First-principles data

Fe4Co3 intermetallic (I4/mmm) / r2SCAN with spin–orbit coupling / spin magnetization μ₀M 2.48 T
FeCo intermetallic (Fd-3m) / r2SCAN with spin–orbit coupling / spin magnetization μ₀M 2.40 T; vs lab value: FeCo (bcc, Im-3m): saturation magnetisation = 2.45 T (300 K)
Mn5Co6Ga intermetallic (Cmmm) / r2SCAN with spin–orbit coupling / spin magnetization μ₀M 1.70 T
Sc4Co3Zn (P4/mmm) / r2SCAN with spin–orbit coupling / spin magnetization μ₀M 0.14 T
Ti6Fe5Ir intermetallic (Cmmm) / r2SCAN with spin–orbit coupling / spin magnetization μ₀M 0.10 T
V5WRu4 intermetallic (P4/mmm) / r2SCAN with spin–orbit coupling / spin magnetization μ₀M 0.20 T
TiVCo2 intermetallic (P4/mmm) / r2SCAN with spin–orbit coupling / spin magnetization μ₀M 0.69 T
NiPt intermetallic (Cmcm) / r2SCAN with spin–orbit coupling / spin magnetization μ₀M 0.60 T; vs lab value: Ni0.5Pt0.5 (alloy, Fm-3m): saturation moment per atom = 0.22 μB (average moment per atom)
aluminum chromium vanadium oxide (AlCrV2O6) (R3) / r2SCAN with spin–orbit coupling / spin magnetization μ₀M 0.12 T
Sc4ZrCo5 intermetallic (P4/mmm) / r2SCAN with spin–orbit coupling / spin magnetization μ₀M 0.13 T
Pd14CuIn intermetallic (Amm2) / r2SCAN with spin–orbit coupling / spin magnetization μ₀M 0.16 T
C8H18MnN16O6 (P-1) / r2SCAN with spin–orbit coupling / spin magnetization μ₀M 0.13 T